Crystal; Space group; Case; Method; Remark; Result; observed
HfTeSe2S2; P-1; -; rVV10; -; ΔEf -0.73 eV atom⁻¹; -
CrSi2; Fddd; (001) in-plane biaxial strain of +2%; PET-OMat-S (machine-learned potential); without LO-TO splitting; top zone-centre optical mode 493 cm^-1; CrSi2 (P6222): highest zone-centre phonon 456 cm⁻¹ (the highest Raman-active mode, at 295 K, by Raman spectroscopy, on a single crystal)
La2MgHfO6; R-3; -; r²SCAN; -; "electric field gradient Vzz at La 16.3 ×10²¹ V/m²; ηQ(La) 0.00; magnitude of CQ(La) 81.2 MHz; highest nuclear quadrupole resonance frequency of lanthanum 17.4 MHz; electric field gradient Vzz at Mg 0.41 ×10²¹ V/m²; ηQ(Mg) 0.00"; -
AgMg2GaS4; I-42m; -; r²SCAN; -; "powder SHG coefficient 3.21 pm/V; d_max for E(2ω) ∥ E(ω) 4.39 pm/V; Miller coefficient 0.060 pm/V"; -
YCu3Cr4O12; Im-3; u: 9.0, double counting: following, bands: pbesol, kelvin: 600; PBEsol+DMFT at 600 K with U = 9 eV; -; magnetic-ion contribution to the states at the poorer edge of the DMFT gap (0 if there is no gap or a wide band sets it) 0.00 %; -
La2Ni2Cu3; C2/m; -; r²SCAN; -; "absorptive part of the interband relative permittivity at 3 eV 12; absorptive part of the interband relative permittivity at 5 eV 6.8"; -
Hf6PtSb2; P-62m; -; r²SCAN; -; "volume-specific absorption cross-section σ_abs/V of a small sphere in H₂O (400–700 nm) 14 μm²/μm³; volume-specific absorption cross-section σ_abs/V of a small sphere in H₂O (700–1350 nm) 4.2 μm²/μm³"; -
CdI2-type HfSe2; -; Hf-site Mo, 1 in every 9 substituted; DD-RSH-CAM; -; "calculated width of the largest electronic gap close to EF 0.562 eV; net spin magnetic moment per cell 2.001 Bohr magnetons; largest on-site spin moment 2.353 Bohr magnetons"; HfSe2 (P-3m1): band gap 1.13 eV (n-type)
BaMoAsO6; P312; -; r2SCAN+U; -; ΔEf -2.18 eV atom⁻¹; -
Co2Ni3; R-3m; (0001) surface plane, d_slab = 10.0 Å; PBEsol+DMFT; -; "largest long-lived d-shell local moment in the paramagnetic state 1.027 Bohr magnetons; largest instantaneous d-shell magnetic moment 1.675 Bohr magnetons; ratio of the quasiparticle effective mass to the band mass 2.682"; -
xenotime-type ScAsO4; -; -; r2SCAN shifted to the HSE06 gap; -; "energy at which direct absorption first reaches 1 per micrometre 6.42 eV; calculated offset of the absorption onset above the band gap 0.42 eV; energy at which direct absorption first reaches 10 per micrometre 6.99 eV; linear absorption coefficient (direct transitions, 589 nm) 0.00 per μm; ideal solar cell efficiency η (thickness L = 0.5 μm, direct absorption) 0.0 %"; -
MgTaV2O6; P1; -; HSE06; -; "calculated smallest direct band-gap energy Eg,dir 1.57 eV; calculated energy gap including spin-orbit interaction 1.45 eV"; -
NaLiTa2S4; P-3m1; -; PBEsol; -; V/N 16.4 Å3/atom; -
GaAl3N2As2; P3m1; -; r2SCAN+rVV10; -; near-Fermi-level density of states (DOS, window half-width ≈ 0.4 eV) 0.091 states/eV per atom; -
ErBi2O4Cl; P4/mmm; (102) surface plane, outermost layer O, subsurface O and Bi; r²SCAN; 4f levels left out; half the trace of the surface stress tensor (tensile positive) 1.1 N/m; -
BiInSn2S5; Cmc2_1; -; r²SCAN; -; "powder SHG coefficient 71.0 pm/V; d_max for E(2ω) ∥ E(ω) 119 pm/V; Miller coefficient 0.074 pm/V"; -